DFT results

Crystal	Symmetry	Case	Theory	Remark	Result	experiment
BaCuTe3Y	Cmcm	point defect Mg_Y, in the growth that favours it most	r²SCAN+rVV10 with HSE06 band edges	-	defect formation energy with EF halfway between the VBM and CBM 0.07 eV	-
InPtSr4	C2/c	-	r2SCAN	-	D(EF) 0.68 per eV per atom	-
AlNaSe2	C2/c	+1.6% biaxial strain in the (001) plane, other dimensions held	PET-OMat-S+D3(BJ) (machine-learned potential)	doubtful: it relaxed to a cell whose proportions differ from the given one's by over 8%	lowest q = 0 optical phonon frequency ν_opt (minus sign if imaginary) 83.22 cm⁻¹	-
Co2Ir12Ni	I4/m	-	LDA	-	density of states within about 0.4 eV of the Fermi energy 1.185 states/eV per atom; degree of spin polarisation around EF -2.38 %; maximum local spin moment 1.070 Bohr magnetons	-
melilite CoGe2O7Sr2	-	-	HSE06	-	ε∞ 2.98; index of refraction 1.73; n_max − n_min 0.013; sub-bandgap reflectance 0.071; electronic polarizability volume 16.9 Å³ per formula unit	-
glassy Al29.9Si8.4O61.7	-	-	r²SCAN+rVV10	a learned potential made the glass	harmonic specific heat at 500 K 1.01 kJ/(kg K); harmonic specific heat at 600 K 1.06 kJ/(kg K)	-
B4Y	P4/mbm	-	rVV10	-	formation energy from the elements -0.6 eV atom⁻¹	formation enthalpy -261.7 kJ/mol, or -0.5425 eV/atom (UB4 type, 298 K, reaction calorimetry with Pt)
A-type Eu2O3	P-3m1	at 300 K	r2SCAN	-	phonon frequency below which 50% of the heat is carried for a grain size of 100 nm 83 cm⁻¹; phonon frequency below which 90% of the heat is carried for a grain size of 100 nm 279 cm⁻¹	-
Ba4Ni5O20Si4	C2/m	-	r²SCAN+U	-	cell volume per atom 14 Å³ per atom	-
Cl4LiRh	P2/m	-	HSE06	-	calculated minimum direct band gap 3.09 eV; calculated band gap with SOC 2.71 eV	-
Ca2K3O6U	C2/m	at 600 K	r²SCAN+U	-	phonon thermal conductivity along the a axis 2.5 W/(m K); κL,b 2.3 W/(m K); lattice thermal conductivity along the c axis 2.0 W/(m K)	-
Ca2CuRh2Si3	Amm2	-	r2SCAN	-	nearest-neighbour bond length d(Cu–Si) 2.32 Å; nearest-neighbour bond length d(Rh–Si) 2.38 Å; distance between nearest silicon atoms 2.39 Å; nearest-neighbour bond length d(Ca–Si) 3.03 Å; nearest-neighbour bond length d(Ca–Cu) 3.06 Å	-
Nb2AlSb3	P-4m2	-	PBEsol	doubtful	electrical resistivity at 300 K 36 μΩ-cm	-
Cd2SeTe(001) covered by YB12	-	-	r2SCAN	-	interface energy 1.60 J/m2	-
InIrLa2	Cmcm	-	r2SCAN	-	interband part of Im ε(ω) at a photon energy of 3 eV 12; interband part of Im ε(ω) at a photon energy of 5 eV 8.8	-
chalcopyrite AgInSe2	-	point defect Se_In	r²SCAN+rVV10 with HSE06 band edges	-	number of unpaired spins in charge state +1 0.00; number of unpaired spins in charge state 0 1; number of unpaired spins in charge state -1 0.00	-
OPb	Pnma	-3% biaxial strain in the (100) plane	r²SCAN+rVV10	doubtful	mean in-plane stress (negative in compression) -2.654 GPa	-
Ti3Al	Fmmm	-	EAM (force field)	-	cell volume per atom 18 Å³ per atom	Ti3Al (P63/mmc): volume 16.72 Å³/atom (300 K, diffraction)
inverse Heusler Fe2NiSi	-	-	r2SCAN	-	pressure dependence ∂νi/∂P of the highest-frequency vibration 3.1 cm-1/GPa; Grüneisen constant of the highest-frequency vibration 1.96; lowest Grüneisen parameter among modes from 50 cm-1 upward 1.9; bulk modulus B 210 GPa	-
AlIrTi4	C2/m	-	r2SCAN	-	optical absorption per unit volume of a small spherical particle in water between 400 and 700 nm 12 μm²/μm³; optical absorption per unit volume of a small spherical particle in water between 700 and 1350 nm 3.4 μm²/μm³	-
AgIn	P6/mmm	-	SG4	-	density of states within about 0.4 eV of the Fermi energy 0.363 states/eV per atom	-
B2Nb2Ru	P4/mbm	-	r2SCAN	-	elastic constant C11 529 GPa; elastic constant C12 131 GPa; elastic constant C13 211 GPa; elastic constant C33 391 GPa; elastic constant C44 199 GPa; elastic constant C66 182 GPa	-
Ca3Mn2O14Si4	C2/c	at 600 K	r²SCAN+U	-	wavenumber below which vibrational modes carry 50% of the heat current 89 cm⁻¹; wavenumber below which vibrational modes carry 90% of the heat current 518 cm⁻¹	-
MgMnO6Sb	P-31c	-	r²SCAN+U	-	bare plasma frequency ωpl 1.30 eV; rms band velocity at the Fermi level 1.15 ×10⁵ m/s; λ × ρ0 37.1 ×10⁻¹⁶ Ω m²; lowest Drude plasma frequency 1.01 eV; ωp,max 1.74 eV; ρλ product along the best axis 21.3 ×10⁻¹⁶ Ω m²	-
Pb2SeSn2Te3	C2/m	-	r2SCAN	-	formation energy from the elements -0.4 eV atom⁻¹	-
K2LaUTe4	P2/m	-	r²SCAN+rVV10	-	calculated band gap Eg 0.3 eV	-
CuAgZn	Imm2	-	r2SCAN	-	Vzz(Zn) 0.57 ×10²¹ V/m²; ηQ(Zn) 0.07; Zn quadrupolar coupling constant CQ (absolute value) 1.68 MHz; maximum zinc nuclear quadrupole resonance (NQR) frequency 0.502 MHz	-
F7Sc2Tl	Cmmm	-	r2SCAN	-	averaged Tl self-IFC 35 N/m; averaged Sc self-IFC 286 N/m; averaged F self-IFC 110 N/m	-
C19H13BrO2	P21	-	r²SCAN+rVV10	-	Vzz(Br) 75.7 ×10²¹ V/m²; ηQ(Br) 0.06; Br quadrupolar coupling constant CQ (absolute value) 565 MHz; maximum bromine nuclear quadrupole resonance (NQR) frequency 283 MHz	-
Ge4La2Pt3Zn	P-4m2	-	r2SCAN	-	formation energy from the elements -1.0 eV atom⁻¹	-
Bi3O5	C2/m	-	r2SCAN	-	elastic constant C11 141 GPa; elastic constant C12 16.7 GPa; elastic constant C13 38.7 GPa; elastic constant C22 153 GPa; elastic constant C23 23.8 GPa; elastic constant C33 163 GPa	-
glassy SiBC:H (41 at.% Si, 23 at.% B, 25 at.% C and 11 at.% H, 2.275 g/cc)	-	-	r²SCAN with HSE06's shift	a learned potential made the glass; this method failed a lab check: refractive index	RI at 633 nm 3.357	-